{"compound": "monoclinic IrRhW", "space_group": "P21/m", "method": "MACE-MPA-0 (machine-learned potential)", "min. optical phonon freq. at Γ (imag. as negative) [cm⁻¹]": 115.2}
{"compound": "monoclinic BrF2RbTl2", "space_group": "P21/m", "method": "r2SCAN+rVV10", "nearest-neighbour Tl–F distance [Å]": 2.38, "nearest-neighbour Rb–F distance [Å]": 2.72, "nearest-neighbour Tl–Br distance [Å]": 3.08}
{"compound": "tetragonal CrMn2Rh", "space_group": "P4/mmm", "method": "r²SCAN", "calculated band gap E_g [eV]": 0.00}
{"compound": "cubic Ge5Sn3", "space_group": "P-43m", "method": "PET-OMat-S (machine-learned potential)", "atomic volume [A^3/atom]": 28.5}
{"compound": "tetragonal Ba2MnO2S4Sr", "space_group": "I4/mmm", "method": "OFR2", "remark": "doubtful: it includes the strain energy of another functional's geometry", "formation energy referenced to the Fm-3m phases of Ba2SrMnO6 and Ba2SrMnS6 [meV/atom]": 13.52}
{"compound": "hexagonal Ge2In3La3Rh", "space_group": "P-62m", "method": "r²SCAN", "formation enthalpy [eV/atom]": -0.85}
{"compound": "orthorhombic Nb14PtRu", "space_group": "Cmmm", "method": "r²SCAN", "real part of the dielectric constant at a wavelength of 633 nm": -12, "imaginary relative permittivity (2nk) at 633 nm": 28}
{"compound": "HfSiO4", "space_group": "I41/amd", "system": "Ti on Hf's site next to a vacancy of Si", "method": "r²SCAN", "remark": "Ti_Hf–v_Si(-4) may not be converged; the host may rearrange around Ti_Hf–v_Si(-5); Ti_Hf–v_Si(-5) may not be converged; Ti_Hf–v_Si can rearrange into a lower defect", "(-4/-5) thermodynamic transition level above the valence band edge [eV]": 5.41}
{"compound": "rhombohedral BiGaS6Sb2", "space_group": "R3m", "method": "optB88-vdW", "conduction-band effective mass [m0]": 0.32}
{"compound": "tetragonal Cu2RhZn5", "space_group": "I4/mmm", "method": "r²SCAN", "real part of the dielectric constant at a wavelength of 633 nm": -13, "imaginary relative permittivity (2nk) at 633 nm": 12}
{"compound": "monoclinic Pb4S2Se3Sn2Te", "space_group": "Cm", "method": "r²SCAN", "remark": "doubtful: it includes the strain energy of another functional's geometry", "formation energy referenced to the P3m1 phases of Pb2SnSTe2 and Pb2SnSSe2 [meV/atom]": 9.206}
{"compound": "monoclinic C15Mo32", "space_group": "P2", "system": "no spin", "method": "r²SCAN", "atomic volume [A^3/atom]": 12.6}
{"compound": "tetragonal N4SiSnZn2", "space_group": "I-4", "method": "PBEsol", "hole effective mass m_h* harmonically averaged over directions [m0]": 1.157, "Voigt–Reuss–Hill shear modulus [GPa]": 87.38, "isotropic Young's modulus in the Voigt–Reuss–Hill (VRH) scheme [GPa]": 224.9, "second-order elastic constant C11 [GPa]": 244.6, "second-order elastic constant C12 [GPa]": 134.9}
{"compound": "monoclinic FrRbS3Se", "space_group": "Cm", "method": "PBEsol", "atomic volume [A^3/atom]": 30.5}
{"compound": "orthorhombic O14P5Sb", "space_group": "Pnma", "system": "magnesium on the antimony site", "method": "r2SCAN with HSE06 band edges", "remark": "further charges may be stable", "(0/-1) thermodynamic transition level above the valence band edge [eV]": 1.76, "(0/-1) thermodynamic transition level below the conduction band edge [eV]": 4.56}
{"compound": "orthorhombic AsLa2Ni", "space_group": "Pnma", "method": "PBEsol+DMFT", "largest lasting magnetic moment of any d shell in the paramagnetic regime [Bohr magnetons]": 0.066, "largest unscreened (instantaneous) d-shell local moment [Bohr magnetons]": 1.026, "quasiparticle mass enhancement": 1.100}
{"compound": "non-crystalline Ge–Te–Se (30 at.% Ge, 9 at.% Te and 61 at.% Se)", "method": "r2SCAN+rVV10", "remark": "a learned potential made the glass; its conductivities tend to be high", "glass-limit thermal conductivity at 300 K from Cahill's formula [W m⁻¹ K⁻¹]": 0.25, "high-T Cahill-Watson-Pohl minimum thermal conductivity [W m⁻¹ K⁻¹]": 0.25, "longitudinal speed of sound [km s⁻¹]": 2.18, "shear wave velocity [km s⁻¹]": 1.18}
{"compound": "cubic Al3As4In", "space_group": "P-43m", "system": "arsenic antisite on the indium site, in the growth that favours it most", "method": "r2SCAN with HSE06 band edges", "E_form at the VBM (q = +2) [eV]": -0.21, "E_form at the VBM (q = +1) [eV]": 0.37, "E_form at the VBM (q = 0) [eV]": 1.42, "E_form at the VBM (q = -1) [eV]": 3.55, "E_form at the VBM (q = -2) [eV]": 5.74}
{"compound": "ErSCl", "space_group": "Pmmn", "method": "r2SCAN+rVV10", "remark": "4f levels left out", "rate of change of the band gap with pressure [meV/GPa]": -62.6, "calculated band gap volume deformation potential [eV]": 1.55, "calculated direct band gap deformation potential ∂E_g,dir/∂ln V [eV]": 1.41, "bulk modulus under hydrostatic loading [GPa]": 24.7}
{"compound": "hexagonal AgLuSn", "space_group": "P-62m", "method": "r²SCAN", "unscreened Drude ħω_p [eV]": 1.85, "smallest principal Drude plasma energy ħω_p [eV]": 1.51, "lowest plasmon excitation energy [eV]": 13.72, "opaque-surface solar absorptance α_sol [%]": 49, "daylight transmission at 10 nm thickness [%]": 20, "spectral extent of optical hyperbolicity [eV]": 0.00}
{"compound": "beta-GaSe", "space_group": "P63/mmc", "system": "at 300 K", "experiment": "GaSe (P-6m2): thermal conductivity = 16.2 W/(m K) (single crystal, in the basal plane, 300 K, read from curves of Guseinov & Rasulov 1966)", "method": "r2SCAN+rVV10", "κ_lat [W m⁻¹ K⁻¹]": 18, "isotopically pure lattice thermal conductivity [W m⁻¹ K⁻¹]": 19, "κ_ph with boundary scattering for 100 nm grains [W m⁻¹ K⁻¹]": 8.0, "lattice component of thermal diffusivity [mm²/s]": 11, "constant-volume volumetric heat capacity ρc_v [MJ/(m³ K)]": 1.59, "mode-heat-capacity-weighted average anharmonic linewidth as a percentage of frequency": 0.70}
{"compound": "tetragonal Al4As2PSb", "space_group": "P-4m2", "method": "r²SCAN", "remark": "doubtful", "min. optical phonon freq. at Γ (imag. as negative) [cm⁻¹]": 72.40}
{"compound": "CaFe2O4-type CaCo2O4", "system": "carbon on the oxygen site, site 4c at 0.3 0.25 0.85", "method": "r2SCAN with HSE06 band edges", "remark": "further charges may be stable", "emission linewidth at 300 K for hole capture by the -1 charge state [eV]": 0.42}
{"compound": "trigonal Mo2STe3", "space_group": "P-3m1", "method": "LDA", "atomic volume [A^3/atom]": 22.2}
{"compound": "orthorhombic SSn", "space_group": "Pnma", "system": "+2% biaxial strain in the (100) plane", "experiment": "unstrained SSn (Pnma): thermal conductivity = 1.23 W/(m K) (polycrystal, 295 K, less the electrons' part, laser flash)", "method": "r²SCAN", "min. optical phonon freq. at Γ (imag. as negative) [cm⁻¹]": 40.57, "average lattice thermal conductivity at 300 K [W m⁻¹ K⁻¹]": 2.371, "isotropic average of the lattice thermal conductivity tensor at 300 K in the absence of isotopic disorder [W m⁻¹ K⁻¹]": 2.424}
{"compound": "orthorhombic CaGa7Pd5", "space_group": "Imm2", "method": "r²SCAN", "450 nm reflectance [%]": 55, "550 nm reflectance [%]": 58, "633 nm reflectance [%]": 64, "650 nm reflectance [%]": 65}
{"compound": "monoclinic Cl8Na2PbRe", "space_group": "P2/m", "method": "r2SCAN+rVV10", "abs(m_spin) on Re (SOC) [Bohr magnetons]": 1.75}
{"compound": "InAl3Sb2P2", "space_group": "P3m1", "method": "PBEsol", "min. optical phonon freq. at Γ (imag. as negative) [cm⁻¹]": 37.98}
{"compound": "tetragonal H5K3Zn", "space_group": "I4/mcm", "system": "mobile holes (h⁺)", "method": "HSE06+SOC", "S at carrier concentration 1e+18 cm⁻³ and T = 600 K [uV/K]": 722, "S at carrier concentration 1e+19 cm⁻³ and T = 600 K [uV/K]": 524, "S at carrier concentration 1e+20 cm⁻³ and T = 600 K [uV/K]": 329, "S at carrier concentration 1e+21 cm⁻³ and T = 600 K [uV/K]": 147}
{"compound": "orthorhombic MoNb2Zr", "space_group": "Immm", "method": "r²SCAN", "Bader volume averaged over Zr sites [Å^3]": 15.3, "Bader volume averaged over Nb sites [Å^3]": 18.7, "Bader volume averaged over Mo sites [Å^3]": 21.2}
{"compound": "CePa8", "space_group": "I4/mmm", "method": "r²SCAN", "average Ce Bader charge [e]": 0.40, "average Pa Bader charge [e]": -0.05}
{"compound": "monoclinic BCuSSe", "space_group": "Cc", "system": "terbium on the copper site", "method": "r2SCAN with HSE06 band edges", "remark": "further charges may be stable", "non-4f unpaired-electron count for net charge +2": 0.00, "non-4f unpaired-electron count for net charge +1": 1, "non-4f unpaired-electron count for net charge 0": 0.00}